Measurements on unstrained LiCoO2 (R-3m) find a thermal conductivity of 4 W/(m K) (polycrystal, 280 K, steady-state).
Task: estimate the DFT (PBEsol) result for layered LiCoO₂ (space group R3̄m) (+3.6% uniaxial deformation along [11̄00]).
Answer: lowest optical phonon at the zone centre (negative if imaginary) 193.0 cm⁻¹, mean lattice thermal conductivity at 300 K 21.46 W/(m K), lattice thermal conductivity across the c axis at 300 K 29.28 W/(m K), lattice thermal conductivity along the c axis at 300 K 5.824 W/(m K) and mean lattice thermal conductivity at 300 K with a single isotope of each element 21.81 W/(m K)

Task: estimate the r2SCAN meta-GGA result for Ge1 La1 Pt2 Sb1 (space group P2₁/m).
Answer: reflectance (450 nm) 45 %, reflectance (550 nm) 43 %, reflectance (633 nm) 46 % and reflectance (650 nm) 46 %

Q: What does DFT (PBEsol) give for ordered TiPtSn₀.₅Si₀.₅ (space group P4̄m2)?
A: The lowest optical phonon at the zone centre (negative if imaginary) is 103.5 cm⁻¹.

Q: What does r²SCAN+rVV10 give for a substitutionally disordered alloy of Hf₀.₈₈₉Zr₀.₁₁₁Se₂ (space group P3̄m1)?
A: The volume is 25.3 Å³ per atom.

Task: estimate the r²SCAN with HSE06 band edges result for a missing oxygen atom (V_O) in Al2 Ba2 O5 (space group Imma) (multiplicity 4, Wyckoff letter c, fractional position 0.25, 0.25, 0.25) (remark: further charges may be stable; The perfect crystal gains by a distortion that a defect or a carrier set off in another calculation, so it is probably unstable at 0 K, and these numbers are for the undistorted form; From another starting structure this defect rearranged the whole cell, so a lower form exists, its energies are upper limits, and its levels may be wrong).
Answer: unpaired electrons (charge +2) 0.00, unpaired electrons (charge +1) 1 and unpaired electrons (charge 0) 0.00

Task: estimate the r2SCAN meta-GGA result for O3 Se1 Tl1 (space group P2₁/c).
Answer: electron mass (at 5° from a) 0.78 m_e, electron mass (along b) 1.1 m_e and electron mass (at 5° from the normal to the ab plane) 2.0 m_e

When Mg1 Te1 (wurtzite, P63mc) is measured, the density is 3.85 g/cm³.
Q: What does r2SCAN meta-GGA give for Mg1 Te1 (space group R3m)?
A: The density is 3.739 g/cm³, the mean distance to the nearest neighbour is 2.797 Å, the lattice constant a is 4.572 Å, the lattice constant c is 33.54 Å and the mean distance from the Te site to its 4 nearest neighbours is 2.798 Å.

Task: estimate the PBEsol+D3 result for Al2 As3 Ga1 (space group I4̄m2) ((110) in-plane biaxial strain of +2.4%, no out-of-plane cell relaxation).
Answer: computed band gap 1.01 eV

Q: What does r2SCAN meta-GGA give for Ga6 V1 Y2 (space group P3̄m1)?
A: The field gradient Vzz (Y) is 2.52 ×10²¹ V/m², the field gradient's asymmetry (Y) is 0.09, the field gradient Vzz (V) is -1.71 ×10²¹ V/m², the field gradient's asymmetry (V) is 0.26, the quadrupole coupling size (V) is 2.15 MHz and the highest NQR line (V) is 0.457 MHz.

Q: What does DFT (PBEsol) give for Cl2 Cs2 F4 Ti1 (space group C2/m)?
A: The lowest optical phonon at the zone centre (negative if imaginary) is 44.70 cm⁻¹, the mean electronic relative permittivity is 2.390 and the long-wavelength refractive index (mean over directions) is 1.546.

Task: estimate the r2SCAN meta-GGA result for Al1 Ga2 Sr2 (space group C2/m).
Answer: permittivity at 633 nm (ε1) -1.8 and permittivity at 633 nm (ε2) 14

Q: What does r2SCAN meta-GGA give for ordered Mg₀.₅Zn₀.₅O (space group R3m) (at 6 GPa)?
A: The change in volume is -3.895 %.

Task: estimate the r2SCAN meta-GGA result for Be17 Zr2 (space group R3̄m).
Answer: plasma frequency 4.12 eV, rms Fermi velocity 6.11 ×10⁵ m/s, resistivity times mean free path 18.7 ×10⁻¹⁶ Ω m², lowest plasma frequency 4.10 eV, highest plasma frequency 4.16 eV and resistivity times mean free path along best axis 18.3 ×10⁻¹⁶ Ω m²

Q: What does r2SCAN meta-GGA give for C2 Ge1 Hf3 (space group P6₃/mmc)?
A: The resistivity at 300 K of a square wire 8 nm wide in r2SCAN is 32.6 μΩ cm.

Q: What does r²SCAN+rVV10 give for Br4 I2 Pa1 Tl2 (space group C2/m)?
A: The site moments (Pa) is 0.97 μB.

Task: estimate the r²SCAN+rVV10 result for C₃₂H₃₇BrO₅ (space group P1).
Answer: electron mass (at 6° from a) 8.5 m_e and electron mass (at 22° from b) 38 m_e

Q: What does r2SCAN meta-GGA give for the (010) surface of Au3 Sc1 (space group Pmmn) (terminated by half a plane of Au over ScAu)?
A: The surface energy is 1.20 J/m².

In the lab, Y2S3 (P21/m) shows a band gap of 2.58 eV (monoclinic).
Task: estimate the B3LYP result for delta-Y₂S₃ (with r2SCAN cell and atomic positions).
Answer: computed least direct gap 2.85 eV

Q: What does HSE06 hybrid DFT give for the Bi 4f7/2 level in perovskite BiInO₃ (space group Pna2₁)?
A: The binding energy from the valence band top is 155.40 eV.

Q: What does r2SCAN meta-GGA give for Ca1 Li1 Sb1 (space group Pnma)?
A: The mean Bader basin volume (Li) is 3.9 Å³, the mean Bader basin volume (Ca) is 15.5 Å³ and the mean Bader basin volume (Sb) is 54.3 Å³.

Task: estimate the r²SCAN+rVV10 result for KInH (space group R-3m).
Answer: states at the Fermi level 0.013 per eV per atom

Q: What does r2SCAN meta-GGA give for ordered Mg₀.₂₅Hg₀.₇₅S₀.₂₅Se₀.₅Te₀.₂₅ (space group Cm) ((100) in-plane biaxial strain of +2.4%, no out-of-plane cell relaxation)?
A: The lowest optical phonon at the zone centre (negative if imaginary) is 22.20 cm⁻¹.

Task: estimate the HSE06 hybrid DFT result for a nitrogen–fluorine defect pair (N_O–F_O) in wurtzite ZnO (space group P6₃mc) (remark: F_O–N_O(+5) has rearranged away from the named sites; F_O–N_O(+5) may not be converged; the host may rearrange around N_O(+3)).
Answer: binding energy (positive if they attract) (Fermi level at the valence band's top) -1.31 eV

Q: What does DFT (PBEsol) give for Au1 O2 Sr1 (space group C2/m)?
A: The lowest optical phonon at the zone centre (negative if imaginary) is 60.56 cm⁻¹, the mean lattice thermal conductivity at 300 K is 5.429 W/(m K) and the mean lattice thermal conductivity at 300 K with a single isotope of each element is 5.446 W/(m K).